At the rMS-RPBEl level, NiNa2H4 (space group I4/mmm) shows a volume per atom of 10.2 Å³/atom.

According to r2SCAN+rVV10, Ir2ZnTe4 (space group Fd-3m) has a volume per atom of 25.0 Å³/atom.

According to r2SCAN+rVV10, FeCe7Br12 (space group R-3) has a volume per atom of 33.8 Å³/atom.

According to r2SCAN, AuIrS2 (space group R-3m) has a volume per atom of 19.2 Å³/atom.

At the HSE06 level, GeSiB31As31 (space group R3m) shows a volume per atom of 13.8 Å³/atom.

According to r2SCAN+D4, Bi12GeO20 (space group I23) has a volume per atom of 15.8 Å³/atom. In experiments on Bi12GeO20 (I23), the volume is 15.82 Å³/atom (diffraction).

At the r2SCAN level, SnSiP2 (space group I-42d) shows a volume per atom of 21.7 Å³/atom.

At the r2SCAN level, Ga2Au2ZrLa (space group P-6m2) shows a volume per atom of 21.1 Å³/atom.